Computed values

## GdGaF6 (space group R-3)
HSE06 results
calculated band gap: 8.9 eV

## GaCuMn (space group P6_3/mmc), +2.4% (11-20) biaxial strain
HSEsol results
calculated band gap: 0.0 eV

## AlIn3As4 (space group P-43m)
GW (G0W0 from r2SCAN) results
calculated band gap: 1.1 eV

## WSSe (space group P-3m1), -2.4% biaxial strain in the (0001) plane, other dimensions held
GW (G0W0 from HSE06) results
calculated band gap: 1.4 eV
lab value: WSSe (P3m1): optical gap = 1.9 eV (film, 1 layer, 0 K, photoluminescence)

## ZnAg4Sr (space group P-6m2)
r2SCAN results
calculated band gap: 0.0 eV

## CoSrO6I (space group P312)
r2SCAN+rVV10 results
calculated band gap: 2.2 eV

## Lu3YBa4O10 (space group C2)
B3LYP+SOC results
calculated band gap: 4.3 eV

## TlBi2O6 (space group P42/mnm)
HSE06 results
calculated band gap: 0.0 eV